Simulation summary

r2SCAN+rVV10 gives Ca3CrN3H (P6_3/m, #176) a volume of 13.9 Å³ per atom.

PET-OMat-S (machine-learned potential) predicts that ScAuGe (P6_3mc, #186) (-4.5% biaxial strain in the (0001) plane) has a volume of 18.1 Å³ per atom. In the lab, unstrained ScAuGe (P63mc) shows a volume of 18.34 Å³/atom (diffraction).

DFT-r2SCAN predicts that BiAuO3 (Pnma) has a volume of 14.9 Å³ per atom.

r2SCAN+rVV10 gives SrRuH8 (P2_1/m, #11) a volume of 8.8 Å³ per atom.